Simulation summary

Formula & Space group & System & Theory & Remark & Result & expt. \\
\hline
MgBeSn2As4 & I-4 & Sb on Sn's site, site 2b at 0 0 0.5 & HSE06 & - & (+/0) CTL above the VBM 1.26 eV; donor ionization energy (+/0) 0.01 eV & - \\
La$_7$BiBr$_{12}$ & R$\bar{3}$m & - & r2SCAN+rVV10 & - & reflectance at 450 nm 27 %; reflectance at 550 nm 15 %; reflectance at 633 nm 14 %; reflectance at 650 nm 15 % & - \\
Ac$_2$NCl$_3$ & Ibam & - & r2SCAN+rVV10 & - & number of 6d electrons per actinium atom in filled states 1.4; occupied Ac 6d band center relative to the valence band maximum -2.27 eV; number of 5f electrons per actinium atom in filled states 0.4; occupied Ac 5f band center relative to the valence band maximum -1.94 eV; number of 2p electrons per nitrogen atom in filled states 3.8; occupied N 2p band center relative to the valence band maximum -0.40 eV & - \\
MgGeN$_2$ & I$\bar{4}$2d & - & B3PW91 & - & computed direct gap E$_g$,dir 4.306 eV & MgGeN2 (Pna21): band gap = 4.28 eV (film, optical transmittance) \\
Cs3La2Br9 & R-3c & - & r2SCAN+rVV10 & - & average Cs Bader charge 0.87 e; average La Bader charge 1.98 e; average Br Bader charge -0.73 e & - \\
TiRhCu & C2/c & - & r²SCAN & without LO-TO splitting & highest-frequency Γ mode without LO–TO splitting 285 cm-1 & - \\
Ti3V & Fm-3m & - & r²SCAN & - & volume magnetization μ$_{0M}$ 0.044 T; spin polarisation at the Fermi level -41 % & - \\
monolayer GaS on NiTe2 & - & - & r2SCAN+rVV10 & - & unrelaxed W$_{sep}$ 0.235 J/m²; interface distance d 3.561 Å; WF of the contact 4.653 eV; vacuum level change (sheet-covered minus bare surface) -0.128 eV & - \\
Ba2CdWO6 & I4/m & at a pressure of 2 GPa & SevenNet-l3i5 (machine-learned potential) & - & lowest optical phonon frequency at Γ (imaginary shown as negative) 21.43 cm-1 & - \\
CeCd$_3$As$_3$ & Cmcm & - & r2SCAN+rVV10 shifted to the HSE06 gap & - & refractive index n$_a$ at 589 nm 4.40; refractive index along the b axis at 589 nm 4.47; index of refraction for c-polarized light (589 nm) 4.43 & - \\
Ce$_2$TaMoN$_6$ & P2$_1$/c & - & HSE06 & - & computed bandgap energy 0.0 eV & - \\
Mg$_2$InPN$_4$ & Pmn2$_1$ & self-localized electron & r²SCAN & no self-trapped carrier was found & trapping energy 0.00 eV & - \\
FrNa$_4$Hg$_3$F$_{12}$ & Im$\bar{3}$ & - & r²SCAN & - & total spin moment (SOC included) 0.96 μB per formula unit & - \\
Au2Mn3Y & P6/mmm & - & r²SCAN & - & density 9.49 g/cm^3; energy relative to competing phases 91 meV per atom; cohesive energy E$_c$ 3.84 eV per atom; electronic DOS g(E$_F$) 0.47 per eV per atom & - \\
K$_3$AuH$_4$ & Pmmn & - & r²SCAN & - & electron effective mass m$_n$* (density of states) 1.0 m0; conduction-band effective DOS at 300 K 2.5e+19 cm^-3; splitting between the lowest and second-lowest conduction bands 0.27 eV; hole effective mass m$_p$* 4.2 m0; density of states effective mass of holes 8.9 m0; effective valence band density of states (300 K) 6.7e+20 cm^-3 & - \\
Ti$_3$Cu$_3$Ga$_2$ & Pmmm & - & r²SCAN & - & ρλ product along the least favorable axis 16.8 ×10⁻¹⁶ Ω m²; spin polarization of the current -6 % & - \\
C$_4$HBr$_2$NO$_2$ & P2$_1$/c & - & r2SCAN+rVV10 & - & elastic tensor component C$_{11}$ 24.7 GPa; elastic tensor component C$_{12}$ 11.6 GPa; elastic tensor component C$_{13}$ 14.1 GPa; elastic tensor component C$_{22}$ 53.1 GPa; elastic tensor component C$_{23}$ 8.7 GPa; elastic tensor component C$_{33}$ 17.4 GPa & - \\
ordered Cs$_{1.5}$RbNa$_{0.5}$As & P3m1 & - & r2SCAN+rVV10 & - & energy above hull (E$_{hull}$) 63 meV per atom; cohesive energy E$_c$ 1.81 eV per atom; density 3.62 g/cm^3 & - \\
LiBiPd$_2$O$_4$ & P4/nmm & for T = 300 K & r²SCAN & - & frequency below which phonons contribute 50% of κ$_L$ in 100 nm grains 69 cm-1; frequency below which phonons contribute 90% of κ$_L$ in 100 nm grains 204 cm-1 & - \\
a-S$_{76}$Sb$_{24}$ & - & - & r2SCAN+rVV10 & a learned potential made the glass & density 3.31 g/cm^3 & - \\
hexagonal Ce$_3$Al & - & - & r²SCAN & - & plasma energy ħω_p 1.86 eV; Fermi-surface rms average of v$_F$ 1.45 ×10⁵ m/s; product of electrical resistivity ρ and carrier mean free path λ 22.7 ×10⁻¹⁶ Ω m²; minimum plasma energy ħω_p 1.20 eV; ω$_p$,max 2.12 eV; resistivity × MFP along the best axis 18.2 ×10⁻¹⁶ Ω m² & - \\
ordered Cd$_{0.75}$Hg$_{0.25}$Se$_{0.75}$Te$_{0.25}$ & P3m1 & - & r²SCAN & doubtful: the gap is so narrow that the bands may be crossed or inverted & computed bandgap energy 0.1 eV & - \\
CrTaS$_4$ & P2/m & - & r2SCAN+rVV10 & - & size of the Ta NMR quadrupolar coupling C$_Q$ 1043 MHz; highest-frequency Ta NQR line 205 MHz & - \\
Sr2RhO4 & I41/acd & - & r²SCAN & - & formation energy -2.2 eV per atom & - \\